Calculated properties

At the r²SCANh level, Ag2HgSiTe2Se2 [C2] shows a calculated E_gap of 1.30 eV.

At the r2SCAN level, TiNb5Mo6 intermetallic [Immm] shows a Ti 3d partial density of states at the Fermi level per eV per Ti atom of 1.00, a Nb 4d partial density of states at the Fermi level per eV per Nb atom of 0.42 and a Mo 4d partial density of states at the Fermi level per eV per Mo atom of 0.72.

According to r2SCAN, TiNbB4 (titanium niobium boride) [I-4m2] has a 11 component of the elastic stiffness tensor in Voigt notation of 560 GPa, a 12 component of the elastic stiffness tensor in Voigt notation of 152 GPa, a 13 component of the elastic stiffness tensor in Voigt notation of 119 GPa, a 33 component of the elastic stiffness tensor in Voigt notation of 670 GPa, a 44 component of the elastic stiffness tensor in Voigt notation of 259 GPa and a 66 component of the elastic stiffness tensor in Voigt notation of 266 GPa.

At the r2SCAN level, BaCa2Zn2Sn2 intermetallic [R-3m] shows a barium electric field gradient (V_zz) of 0.53 ×10²¹ V/m², an asymmetry parameter of the electric field gradient at Ba of 0.00, an absolute value of eQV_zz/h at the barium nucleus of 3.02 MHz, a highest-frequency Ba NQR line of 1.51 MHz, a calcium electric field gradient (V_zz) of 0.74 ×10²¹ V/m² and an asymmetry parameter of the electric field gradient at Ca of 0.00.

At the DD-RSH-CAM level, the point defect Zr_Y in Cs3Y(PO4)2 [P2_1] (site 2a: 0.16 0.15 0.66) shows a (+/0) level relative to the valence band maximum of 6.96 eV, a (+/0) level's depth below the conduction band minimum of 1.85 eV, a (0/-) level relative to the valence band maximum of 8.14 eV and a (0/-) level's depth below the conduction band minimum of 0.67 eV.

According to r2SCAN, Mg5Au6In intermetallic [Immm] has an Au 5d partial density of states at the Fermi level per eV per Au atom of 0.047, an In 5s partial density of states at the Fermi level per eV per In atom of 0.081 and an In 5p partial density of states at the Fermi level per eV per In atom of 0.42.

At the r2SCAN level, Rh2In3 [Immm] shows a rhodium electric field gradient (V_zz) of -4.79 ×10²¹ V/m² and an asymmetry parameter of the electric field gradient at Rh of 0.04.

Measurements on CaSi2O5 (C2/c) find a bulk modulus of 178.2 GPa (single crystal, single-crystal X-ray diffraction to 5.9 GPa). At the HSE06+D3, Reuss's bound, as under hydrostatic pressure level, titanite-type CaSi2O5 shows a B_0 of 180 GPa.

According to r2SCAN, Ca2BiZnO5 [Cmc21] has a formation energy per atom of -2.10 eV atom⁻¹.

According to r²SCAN+rVV10, FrK5I6 [C2/m] has an average QTAIM atomic volume of Fr of 45.0 Å^3, an average QTAIM atomic volume of K of 23.6 Å^3 and an average QTAIM atomic volume of I of 63.7 Å^3.

According to r²SCAN+rVV10, CuSbTe3 [P2_1/m] has a real part of the dielectric constant at a wavelength of 633 nm of 6.1 and an optical dielectric constant (imaginary part, 633 nm) of 22.

According to PBEsol, VFeP (vanadium iron phosphide) [Pnma] has a density of states within about 0.4 eV of the Fermi energy of 0.824 states/eV per atom.

At the r²SCAN with HSE06 band edges level, the point defect O_i in Mg6TiO8 (magnesium titanium oxide) [Fm-3m] (growth conditions giving the lowest defect formation energy) shows a formation energy in the +1 charge state with the Fermi level at the valence band maximum of 2.11 eV, a formation energy in the 0 charge state with the Fermi level at the valence band maximum of 3.51 eV, a formation energy in the -1 charge state with the Fermi level at the valence band maximum of 7.71 eV and a formation energy in the -2 charge state with the Fermi level at the valence band maximum of 12.52 eV.

At the HSE06 level, the point defect Co_Mo in Sr2CaMoO6 (strontium calcium molybdenum oxide) [P2_1/c] shows a (2-/3-) level relative to the valence band maximum of 2.85 eV and a (2-/3-) level's depth below the conduction band minimum of 0.94 eV.

According to r²SCAN+U and HSE06, Ba2CrNbO6 (barium chromium niobium oxide) [Fm-3m] has a highest longitudinal-optic (LO) polar mode frequency of 706 1/cm.

According to TASK, Si2CN4 [Aea2] (+1.5% shear deformation between [001] and [100]) has a calculated smallest valence-to-conduction band gap at the same k-point of 5.781 eV.

At the r2SCAN level, Zr2TiNi4Sb4 (zirconium titanium nickel antimonide) [I-42m] shows an effective longitudinal optical phonon frequency of 32 meV.

At the Ziman's formula (on r²SCAN's electron-phonon coupling, with PBEsol's spin-orbit correction) level, LiCu2Sn intermetallic [P6_3/mmc] (spin-orbit: if heavy) shows a phonon-limited TCR at 300 K (r2SCAN, including any SOC correction) of 0.361 % per K.

At the DD-r²SCANH with spin-orbit coupling level, CdZn3Ga4Sb4Te4 [Pm] shows a calculated E_gap of 1.07 eV.

At the r²SCAN+U level, Ba(VO)2(PO4)2 [P2_1/c] shows a magnetic transition temperature from mean-field theory (MFT) of 11 K, a Weiss temperature of -4.3 K, a spin-wave bandwidth of 5.9 meV, a maximum magnon velocity v_max of 1.8 km/s and a velocity of the slowest spin waves of 0.49 km/s.

At the PET-OMat-S (machine-learned potential) level, TaNb2Mo5 intermetallic [I4/mmm] (-0.5% equibiaxial strain in (001)) shows a frequency of the lowest Γ-point optical mode (negative values denote imaginary frequencies) of 124.0 1/cm.

According to r²SCAN+U, SrFe2(SeO3)4 [P2/m] has a ρ of 4.26 g/cm^3 and a formation energy ΔE_cp relative to the most competing phases of 5 meV/atom.

According to LDA, PbCdSn2Sb4 (lead cadmium tin antimonide) [I-4] has a frequency of the lowest Γ-point optical mode (negative values denote imaginary frequencies) of 20.33 1/cm.

At the r2SCAN level, TiVNi intermetallic [P4/nmm] shows a lightness in the CIE L*a*b* color space of 78, a CIE 1976 a* coordinate of 2, a b* value of 1 and a metric chroma C*_ab of 2.

At the r²SCAN+rVV10 level, R-3m Bi(0001) on Fm-3m NiSi2(111) shows a work of separation of 0.70 J/m^2, a shortest interatomic distance across the interface of 2.80 Å and a work function of the film minus that of the substrate of -0.77 eV.

According to r²SCAN+SOC, TaFePd6 intermetallic [P4/mmm] has a MAE density of -0.51 MJ/m³ and a magnetic anisotropy energy (MAE) of -0.37 meV per magnetic atom.

According to r2SCAN, Ra2LaAsO6 [Fm-3m] has a mean atomic volume of 15.3 Å³/atom.

According to r²SCAN+rVV10, SiGe (110) (F-43m) covered by BeS (110) (F-43m) has a work of separation of 0.76 J/m^2, a shortest interatomic distance across the interface of 2.27 Å and an interfacial dipole of -0.24 eV.

According to r²SCAN+rVV10, amorphous Ge0.13Si0.2Sb0.25Se0.42 (remark: a learned potential made the glass) has a harmonic specific heat at 500 K of 0.307 J g⁻¹ K⁻¹ and a harmonic specific heat at 600 K of 0.310 J g⁻¹ K⁻¹.

According to r²SCAN+rVV10 shifted to the HSE06 gap, Cs3InS3 (cesium indium sulfide) [C2/m] has a n_∞ of 1.95, an ε_inf of 3.79, a real part of the complex refractive index at 589 nm of 2.02, a birefringence Δn at long wavelengths of 0.074, a birefringence at 589 nm of 0.090 and an Abbe coefficient of 18.

According to r²SCAN+rVV10, CdS2O3·2H2O [P2_1/c] has a Cd 4d orbital occupancy per atom of 10, a centroid of the occupied Cd 4d PDOS (E_VBM = 0) of -6.66 eV, a H 1s orbital occupancy per atom of 0.4, a centroid of the occupied H 1s PDOS (E_VBM = 0) of -7.45 eV, a S 3p orbital occupancy per atom of 3.0 and a centroid of the occupied S 3p PDOS (E_VBM = 0) of -2.61 eV.

According to r2SCAN, In2Sn intermetallic [C2/m] has an ε_2^inter(0.5 eV) of 134, an ε_2^inter(0.75 eV) of 96, an ε_2^inter(1 eV) of 71, an ε_2^inter(1.25 eV) of 51, an ε_2^inter(1.5 eV) of 38 and an ε_2^inter(2 eV) of 23.